DFT-r2SCAN predicts that orthorhombic AgCuAu2Sn2 in Immm has a lattice constant a of 4.033 Å, a lattice constant b of 4.221 Å, a unit-cell parameter c of 13.55 Å, a theoretical density of 11.56 g/cc, an average nearest-neighbour interatomic distance of 2.748 Å and a smallest interatomic separation of 2.735 Å.
DFT-r2SCAN predicts that trigonal ordered Ga2.5Al1.5N3As in P3m1 has a lattice constant a of 3.335 Å and a unit-cell parameter c of 22.36 Å.
DFT-r2SCAN gives the Ge_B defect (site 2 of 2) in beta-NiB4O7 (x_Ge = 12.5%) a lattice constant a of 11.23 Å, a lattice constant b of 6.632 Å, a unit-cell parameter c of 5.221 Å, a mean dopant–neighbour distance over the 4 closest atoms of 1.722 Å and a ΔV_atom/V_atom of 9.084 %.
When ZrSe3 (P21/m) is measured, a = 5.415, b = 3.753, c = 9.473 Å (295 K, powder X-ray diffraction, on the paper's own axes). PBE0 predicts that ZrSe3 in P21/m has a lattice constant a of 5.479 Å, a lattice constant b of 3.761 Å, a unit-cell parameter c of 10.085 Å and a lattice parameter β of 97.25 °.
Experiment gives HfGeSe (P4/nmm) a = 3.69, c = 8.2 Å and a density of 9.8 g/cm³ (tetragonal, X-ray density from lattice parameters). DFT-r2SCAN gives HfGeSe in P4/nmm a lattice constant a of 3.713 Å, a unit-cell parameter c of 8.197 Å, a theoretical density of 9.702 g/cc, an average nearest-neighbour interatomic distance of 2.741 Å and a mean bond length at the Se site for 5-fold coordination of 2.829 Å.
DFT-r2SCAN gives the Mg_Cu defect in tetragonal Na5CuO2S in P4/mmm (1/4 substitution) a lattice constant a of 4.514 Å, a unit-cell parameter c of 8.209 Å, a mean dopant–neighbour distance over the 2 closest atoms of 1.850 Å and a ΔV_atom/V_atom of 1.359 %.
DFT-r2SCAN predicts that tetragonal Sn8Pb in I4/mmm (remark: doubtful: the k-mesh, or the interpolation on it, may be too coarse) has a lattice constant a of 10.27 Å and a unit-cell parameter c of 4.743 Å.
DFT-r2SCAN predicts that Zr3AuN in Pm-3m has a lattice constant a of 4.446 Å, a theoretical density of 9.158 g/cc, an average nearest-neighbour interatomic distance of 2.407 Å and a mean bond length at the Zr site for 2-fold coordination of 2.223 Å.
DFT-PBEsol gives the Ni_Co defect (site 2 of 2) in tetragonal MnFeCo2 in I-4m2 (x_Ni = 25%) (remark: doubtful) a lattice constant a of 3.483 Å, a unit-cell parameter c of 6.947 Å, a mean dopant–neighbour distance over the 12 closest atoms of 2.463 Å and a ΔV_atom/V_atom of 0.565 %.
DFT-r2SCAN gives tetragonal Au3AsTe4 in I-42m (under biaxial strain of +2.25% in the (001) plane) a lattice constant a of 6.421 Å, a unit-cell parameter c of 11.99 Å, a theoretical density of 7.899 g/cc, an average nearest-neighbour interatomic distance of 2.715 Å, a minimum first-shell distance around As of 2.734 Å and a longest As bond length in the first coordination shell of 2.734 Å.
In the lab, AgAlS2 (P3m1) shows a = 3.5, c = 6.84 Å (diffraction). In the lab, AgAlS2 (chalcopyrite, I-42d) shows a density of 3.94 g/cm³. DFT-HSE06 gives trigonal AgAlS2 in P3m1 a lattice constant a of 3.517 Å, a unit-cell parameter c of 6.853 Å, a theoretical density of 4.500 g/cc, an average nearest-neighbour interatomic distance of 2.411 Å, a minimum first-shell distance around S of 2.376 Å and a longest S bond length in the first coordination shell of 2.712 Å.
DFT-r2SCAN predicts that cubic LiNbFeSn in F-43m has a lattice constant a of 6.119 Å.